Simulation summary

- alpha-sodium trioxovanadate(V): HSE06 calculated band-gap energy 4.87 eV; vs observed: band gap 3.1 eV (powder, 295 K, diffuse reflectance)
- monoclinic cesium rubidium potassium bromide Cs2Rb3KBr6 (space group C2/m): HSE06 calculated band-gap energy 5.51 eV
- monoclinic PaTe2At2 (space group C2/m): HSE06 calculated band-gap energy 1.24 eV
- tetragonal MgGa2 intermetallic (space group I4/mmm): HSE06 calculated band-gap energy 0.00 eV